HfV₂O₄ (space group I4₁/amd, #141) | HSE06 | E_form -2.9 eV/atom
Mg2GeO4 (space group Pnma), electrons | r2SCAN with spin–orbit coupling | 900 K Seebeck coefficient when doped to 1e+18 carriers per cubic centimeter -521 μV/K | 900 K Seebeck coefficient when doped to 1e+19 carriers per cubic centimeter -325 μV/K | 900 K Seebeck coefficient when doped to 1e+20 carriers per cubic centimeter -147 μV/K
beta-OsP₄ | r2SCAN+rVV10 | computed band gap 1.5 eV [measured: band gap = 0.6 eV (h, triclinic, powder, 450 to 500 K, thermal gap, twice the resistivity activation energy, resistivity vs temperature)]
Sc₃Zr₂Zn₃ (space group Immm, #71) | r2SCAN | unscreened free-electron (Drude) plasma energy 3.13 eV | minimum principal-axis bare plasma energy ħω_p,min 2.56 eV | lowest-energy plasmon 14.05 eV | solar absorptance αs (opaque) 42 % | T_vis of a 10 nm film 22 % | bandwidth of hyperbolic dispersion 0.00 eV
Y₂Ge₂O₇ (space group P4₃2₁2, #96), p-type carriers | r2SCAN with spin–orbit coupling (remark: The holes are so heavy that they may hop rather than move in bands, which the calculation assumes) | (PF/τ)_max (300 K) 7.1 ×10¹⁰ W/(m K² s) | (PF/τ)_max (600 K) 7.6 ×10¹⁰ W/(m K² s)
La₃Mg₄Ge₄ (space group Immm, #71) | r2SCAN | Drude plasma frequency 2.40 eV | vF,rms 3.46 ×10⁵ m/s | bulk resistivity × electron mean free path 35.3 ×10⁻¹⁶ Ω m² | lowest plasma frequency ωp 2.20 eV | maximum plasma energy ħω_p 2.64 eV | ρ × λ (best axis) 32.1 ×10⁻¹⁶ Ω m²
ZnTe (space group R3m, #160) | r2SCAN (remark: without LO-TO splitting) | highest phonon wavenumber at q = 0 (without LO–TO splitting) 198 1/cm [measured: ZnTe (zinc blende, F-43m): highest zone-centre phonon = 177 cm⁻¹ (single crystal, 300 K, off-resonance Raman)]
Rb₂NaMn₃F₁₂ (space group P1̄, #2) | HSE06 | magnitude of the largest Mn magnetic moment within atomic spheres 3.29 μB
Y2ScNiCu2Al3 (space group Amm2) | r2SCAN | occupation n_4d per Y atom 2.3 | yttrium 4d band centre (filled states only, Fermi level at zero) -2.10 eV | occupation n_3d per Sc atom 1.8 | scandium 3d band centre (filled states only, Fermi level at zero) -1.78 eV | occupation n_3d per Ni atom 8.9 | nickel 3d band centre (filled states only, Fermi level at zero) -1.98 eV
BiMoO₄ (space group Cmcm, #63) | r2SCAN | net spin moment 0.0 μB/atom
KFeS₂(101̄) slab (space group C2/m, #12) | r2SCAN | surface energy γ 0.2 J m⁻²
Zr₂As₅ (space group Cmcm, #63) | r2SCAN+rVV10 | ε″ (interband, 3 eV) 15 | ε″ (interband, 5 eV) 12
2H-MoS₂, absolute temperature 300 K | r2SCAN+rVV10 | κ-weighted median phonon group velocity for transport along the least conductive direction 1.7 km/s | median τ of heat-carrying phonons along the direction of lowest κ 110 ps
Rb₂NaAsBr₆ (space group P2₁/c, #14) | HSE06 | computed band gap 3.4 eV
Y₆PN₂S₃ (space group C2/m, #12) | r2SCAN | E_form -2.1 eV/atom
SrGeWO₆ (space group P312, #149) | r2SCAN | energy above the ground-state hull 90 meV per atom | energy of cohesion 5.85 eV/atom | ρ 6.05 g/cm³ | heat of formation with spin-orbit effects included -2.436 eV/atom